## Ba3EuIr2O9 [#15]
DFT-HSE06 results
computed direct gap Eg^dir: 0.42 eV

## 3R-ZrCl2 [R3m]
GW (G₀W₀@r2SCAN) results
computed direct gap Eg^dir: 2.07 eV
renormalisation factor Z at the valence-band maximum: 0.74
Z_CBM: 0.74
computed electronic band gap Eg with SOC included: 1.50 eV
computed direct gap Eg,dir with spin-orbit coupling included: 2.03 eV

## HgTiVI6 [#149]
DFT-HSE06 results
computed direct gap Eg^dir: 0.68 eV
computed electronic band gap Eg with SOC included: 0.54 eV

## SiO2 (silicon(IV) oxide) [#13]
DFT-HSE06 results
computed direct gap Eg^dir: 7.54 eV
computed electronic band gap Eg with SOC included: 7.50 eV
observed: SiO2 (P42/mnm): optical gap = 8.75 eV (single crystal, 290 K, optical absorption threshold); SiO2 (amorphous, fused silica): band gap = 9.0 eV (298 K)

## ZnPt3O6 [Cmmm]
DFT-HSE06 results
computed direct gap Eg^dir: 1.28 eV
computed electronic band gap Eg with SOC included: 1.11 eV

## Ba2LaLuAl2O8 [#4]
DFT-HSE06 results
computed direct gap Eg^dir: 6.13 eV

## SrCl2F8 [#97]
DFT-HSE06 results
computed direct gap Eg^dir: 5.47 eV
computed electronic band gap Eg with SOC included: 5.40 eV

## CaVSiO5 [#14]
DFT-HSE06 results
computed direct gap Eg^dir: 2.89 eV
density: 3.65 g cm⁻³
decomposition energy (negative if stable): 5 meV atom⁻¹

## AuPCl4 [#14]
DFT-HSE06 results
computed direct gap Eg^dir: 3.06 eV
computed electronic band gap Eg with SOC included: 2.85 eV
computed direct gap Eg,dir with spin-orbit coupling included: 2.92 eV

## As4Se3S3 [Pmc21]
r2SCAN+rVV10 results
computed direct gap Eg^dir: 0.95 eV

## K2AgAlAs2 [#72]
DFT-HSE06 results
computed direct gap Eg^dir: 1.49 eV
computed electronic band gap Eg with SOC included: 1.46 eV

## Rb3Ac3ThSe8 [#166]
r2SCAN+rVV10 results
computed direct gap Eg^dir: 2.82 eV
computed electronic band gap Eg with SOC included: 2.67 eV

## K2CaMnI6 [R-3]
DFT-HSE06 results
computed direct gap Eg^dir: 4.29 eV
computed electronic band gap Eg with SOC included: 4.05 eV

## Ba3Ge4P6 [#11]
DFT-HSE06 results
computed direct gap Eg^dir: 1.12 eV
computed electronic band gap Eg with SOC included: 1.12 eV

## MgSn2O5 [#63]
DFT-HSE06 results
computed direct gap Eg^dir: 3.84 eV
density: 5.49 g cm⁻³
decomposition energy (negative if stable): 46 meV atom⁻¹

## TlMnInF6 [#163]
DFT-HSE06 results
computed direct gap Eg^dir: 4.45 eV
computed electronic band gap Eg with SOC included: 4.21 eV